Calculations on Ca6Sn2NH (space group Fm-3m) (600 K) with DFT (r2SCAN) yield a phonon thermal conductivity of 1.8 W/(m·K), a lattice contribution to thermal conductivity in the isotopically pure limit of 1.8 W/(m·K), a κL at 100 nm grain size of 1.6 W/(m·K), a lattice contribution to the thermal diffusivity of 1.1 mm²/s, a constant-volume heat capacity of 1.68 MJ/(m³ K) and a heat-capacity-weighted anharmonic linewidth (% of frequency) of 7.9.
Calculations on ZnAl6Si2(001) (space group C2/m) with r²SCAN+rVV10 yield a surface energy γ of 0.96 J/m2.
With hybrid DFT (HSE06), we obtain for Ce2NBr (space group P63/mmc) a computed bandgap of 0.00 eV.
With DFT-PBEsol, we obtain for Sn2Ge4SiC (space group Fmm2) (+2.4% strain along the [001] axis, no transverse cell relaxation) (remark: without LO-TO splitting) a highest phonon wavenumber at q = 0 (without LO–TO splitting) of 531 1/cm.
With DFT (r2SCAN), we obtain for Ti2V3Cr (space group R-3m) an energy width ΔE of the hyperbolic window of 0.00 eV and a mean interband ε″ (800–2500 nm) of 42.
With r²SCAN+rVV10, we obtain for Ba2BiSbSe5 (space group Cmc21) a shortest Sb–Se bond length of 2.70 Å, a shortest Bi–Se bond length of 2.83 Å and a shortest Ba–Se bond length of 3.22 Å.
With HSE06+D3(BJ), we obtain for 1T-Sc2CCl2 an E_f of -1.85 eV atom⁻¹.
Calculations on Sn3Ge11 (space group R3m) with DFT-PBEsol yield a C33 of 122.0 GPa, a C44 of 33.34 GPa, a Hill-averaged Poisson ratio of 0.247, a Vickers hardness (empirical model) of 5.441 GPa, an isotropic aggregate VP of 4.452 km s⁻¹ and a polycrystalline shear wave velocity of 2.581 km s⁻¹.
With r²SCAN+rVV10, we obtain for HgCdPd4Te12 (space group P-1) a computed bandgap of 0.00 eV.
With HSE06+SOC, we obtain for positive charge carriers (holes) in In3SiF7 (space group Cm) a 900 K Seebeck coefficient when doped to 1e+18 carriers per cubic centimeter of 732 μV K⁻¹, a 900 K Seebeck coefficient when doped to 1e+19 carriers per cubic centimeter of 533 μV K⁻¹, a 900 K Seebeck coefficient when doped to 1e+20 carriers per cubic centimeter of 335 μV K⁻¹ and a 900 K Seebeck coefficient when doped to 1e+21 carriers per cubic centimeter of 138 μV K⁻¹.
With r²SCAN+U+rVV10, we obtain for SrCoCl4 (space group I41/a) an E_f of -1.94 eV atom⁻¹.
With r²SCAN shifted to the HSE06 gap, we obtain for RbSr(CO3)F (space group P-6m2) a refractive index extrapolated to infinite wavelength of 1.53, an ε∞ of 2.34, a refractive index at a wavelength of 589 nm of 1.54, a long-wavelength birefringence of 0.093, a Δn(589 nm) of 0.098 and an Abbe number (νd) of 74.
Calculations on RbLi2F3 (space group I4/mmm) with DFT (r2SCAN) yield a main component Vzz of the EFG tensor at Rb of 7.17 ×10²¹ V/m², a η of the EFG at Rb of 0.00, an absolute value of eQV_zz/h at the rubidium nucleus of 23.1 MHz, a highest ν_NQR(Rb) of 11.6 MHz, a main component Vzz of the EFG tensor at Li of 0.07 ×10²¹ V/m² and a η of the EFG at Li of 0.00.
Calculations on AgGa3Al4 (space group Imm2) with DFT (r2SCAN) yield a density ρ of 5.06 g/cm^3.
In the lab, LaZrO2N (Pnma) shows a band gap of 2.8 eV. With DFT (r2SCAN), we obtain for LaZrO2N (space group Pnma) a computed smallest direct gap of 2.06 eV.
Calculations on YRh3B2 (space group P6/mmm) with DFT (r2SCAN) yield a net spin moment of 0.00 Bohr magnetons per atom.
With r²SCAN+rVV10, we obtain for W(PO4)2 (space group P-3m1) a computed hydrostatic deformation potential of the lowest direct gap (dE/d ln V) of -2.16 eV and a K of 64.3 GPa.
Experimentally, NaH3Se2O6 (P21/c) has a density of 3.18 g/cm³ (298 K, X-ray density, X-ray diffraction). With DFT (r2SCAN), we obtain for sodium trihydrogen selenite (space group P21/c) an E above hull of 0.0 meV per atom, a cohesive energy of 3.59 eV atom⁻¹ and a density ρ of 3.24 g/cm^3.
With r²SCAN+rVV10, we obtain for the (001) surface of Bi4SeS5 (space group C2/m) (ending in half a plane of S over S and Bi, from the bulk band edges) an E_vac − E_CBM of 5.24 eV.
With DFT-PBEsol, we obtain for Rh4SiP (space group R-3m) an in-plane ρ0 × λ (⊥ c) of 7.924 10⁻¹⁶ Ω m², a ρ × λ parallel to the c axis of 7.186 10⁻¹⁶ Ω m², a Hill-averaged Poisson ratio of 0.361, an isotropic aggregate VP of 6.040 km s⁻¹, a polycrystalline shear wave velocity of 2.818 km s⁻¹ and a θD from elastic constants of 392.0 K.
Calculations on C12H10N4O3 (space group P-1) with hybrid DFT (HSE06) yield a computed bandgap of 2.73 eV.
With r²SCAN+rVV10, we obtain for half-Heusler MgNiSb a compression modulus of 96 GPa.
With HSE06+SOC, we obtain for electrons in MgAs4 (space group P41212) a 600 K Seebeck coefficient when doped to 1e+18 carriers per cubic centimeter of -656 μV K⁻¹, a 600 K Seebeck coefficient when doped to 1e+19 carriers per cubic centimeter of -458 μV K⁻¹, a 600 K Seebeck coefficient when doped to 1e+20 carriers per cubic centimeter of -262 μV K⁻¹ and a 600 K Seebeck coefficient when doped to 1e+21 carriers per cubic centimeter of -95 μV K⁻¹.
Calculations on Ba3SrCa2S6 (space group C2/m) with r²SCAN+rVV10 yield a main component Vzz of the EFG tensor at Sr of 2.30 ×10²¹ V/m², a η of the EFG at Sr of 0.04, an absolute value of eQV_zz/h at the strontium nucleus of 17.0 MHz, a highest ν_NQR(Sr) of 2.83 MHz, a main component Vzz of the EFG tensor at Ca of 0.53 ×10²¹ V/m² and a η of the EFG at Ca of 0.07.